zinc selenide, +2% uniaxial strain along [111] | GW (G₀W₀@PBE) | calculated smallest direct gap 2.269 eV [expt.: unstrained ZnSe (F-43m): band gap 2.8 eV (0 K)]
lithium fluoride, -2% biaxial strain in the (111) plane | GW (G₀W₀@LDA) | calculated smallest direct gap 14.35 eV [expt.: unstrained LiF (Fm-3m): band gap 13.6 eV (direct, at zone centre)]
Li2GaAlO4 (Pc) | HSE06@PBE | calculated smallest direct gap 5.864 eV
BaCu2Se2 (barium copper selenide) (#139), -1.5% biaxial strain in the (001) plane, other dimensions held | DFT (PBEsol) | calculated smallest direct gap 0.236 eV [expt.: unstrained BaCu2Se2 (Pnma): band gap 1.8 eV (powder, 295 K, diffuse reflectance)]
HfZrSe4 (P21/m) | GLLB-SC | calculated smallest direct gap 1.457 eV
cadmium fluoride (#136) | TPSS | calculated smallest direct gap 3.316 eV [expt.: CdF2 (Fm-3m): smallest direct gap 8.4 eV]
gallium arsenide | GW (G₀W₀@PBEsol) | calculated smallest direct gap 1.282 eV [expt.: band gap 1.42 eV (cubic, direct)]
magnesium germanium nitride (#166), +3% biaxial strain in the (0001) plane | PW91 | calculated smallest direct gap 1.859 eV [expt.: MgGeN2 (Pna21): band gap 4.28 eV (film, optical transmittance)]
cubic boron arsenide (#216), -2.25% uniaxial strain along [110], other dimensions held | HSE06@PBE | calculated smallest direct gap 3.767 eV [expt.: unstrained BAs (F-43m): smallest direct gap 4.12 eV (298 K, ellipsometry)]
NaZnAs (sodium zinc arsenide) (#129) | DFT (PBEsol) | calculated smallest direct gap 0.420 eV
α-calcium fluoride | DFT (LDA) | calculated smallest direct gap 7.656 eV [expt.: smallest direct gap 11.7 eV (fluorite, single crystal, Γ15-Γ1 interband transition, above exciton peak, reflection spectra)]
HfSnS4 (hafnium tin sulfide) (#82) | HSE03 | calculated smallest direct gap 2.486 eV
CaMgH4 (calcium magnesium hydride) (#11), (100) slab, 11.5 Å film | DFT (LDA) | calculated smallest direct gap 2.783 eV
Al2PSb (#115) | PBE0 | calculated smallest direct gap 1.897 eV
BeZnSeTe (#156), -1.5% biaxial strain in the (0001) plane, other dimensions held | optB86b-vdW+U | calculated smallest direct gap 1.514 eV
InAlAs2 (indium aluminum arsenide) (#156) | PBEsol+D3(BJ) | calculated smallest direct gap 0.715 eV